When zinc-blende AlAs in F-43m is calculated with PET-OMAD-S (machine-learned potential), the mean linear thermal expansion coefficient at 300 K is 3.844 10⁻⁶/K, the mean Grüneisen parameter at 300 K is 0.484, the heat capacity at constant pressure at 300 K is 44.40 J/(mol K) and the entropy at 298.15 K is 56.46 J/(mol K). When AlAs (F-43m) is measured, the linear thermal expansion coefficient is 5.2 10⁻⁶/K (sphalerite, 300 to 1100 K, mean, from lattice parameter data), the Grüneisen parameter is 0.66 (high-temperature value, thermal expansion), the heat capacity is 43.2 J/(mol K) (300 K, handbook value) and the standard entropy is 60.2 J/(mol K) (cubic, 298 K).

When AlB2-type HfB2 (at 5 GPa) is calculated with PBEsol, the lowest optical phonon at the zone centre (negative if imaginary) is 461.9 cm⁻¹, the mean linear thermal expansion coefficient at 300 K is 4.326 10⁻⁶/K, the thermal expansion coefficient across the c axis at 300 K is 3.590 10⁻⁶/K, the thermal expansion coefficient along the c axis at 300 K is 5.797 10⁻⁶/K, the mean Grüneisen parameter at 300 K is 1.344 and the heat capacity at constant pressure at 300 K is 47.55 J/(mol K). Experiment gives HfB2 (P6/mmm) at ambient pressure a linear thermal expansion coefficient of 5.7 10⁻⁶/K, a linear thermal expansion coefficient of 6.39 10⁻⁶/K (polycrystal, in the basal plane, 298 to 1023 K, high-temperature X-ray diffraction), a linear thermal expansion coefficient of 6 10⁻⁶/K (along c, 300 K, high-temperature X-ray powder diffraction) and a heat capacity of 11.89 cal/(mol K) (293 K).

When C40 CrSi2 is calculated with PBEsol, the lowest optical phonon at the zone centre (negative if imaginary) is 205.3 cm⁻¹, the mean linear thermal expansion coefficient at 300 K is 7.528 10⁻⁶/K, the thermal expansion coefficient across the c axis at 300 K is 8.123 10⁻⁶/K, the thermal expansion coefficient along the c axis at 300 K is 6.338 10⁻⁶/K, the mean Grüneisen parameter at 300 K is 1.646 and the heat capacity at constant pressure at 300 K is 61.38 J/(mol K). Experimentally, it has a linear thermal expansion coefficient of 13 10⁻⁶/K (hexagonal), a linear thermal expansion coefficient of 14.58 10⁻⁶/K (in the basal plane, 295 to 800 K, powder X-ray diffraction), a linear thermal expansion coefficient of 7.4 10⁻⁶/K (along c, 293 to 873 K), a Grüneisen parameter of 2 (295 K, approximate) and a heat capacity of 63.6 J/(mol K) (298.15 K).

We ran PET-OMat, harmonic (on a structure that the potential relaxed and DFT didn't) on TaCrBa2O6 in Fm-3m and found that its ratio of the lowest phonon gap's upper edge to its lower (1 if there is no gap) by a learned potential is 1.05, its zero-point energy by a learned potential is 56.8 meV per atom, its vibrational entropy at 298 K by a learned potential is 223 J/(mol K) and its harmonic heat capacity at 298 K by a learned potential is 203 J/(mol K).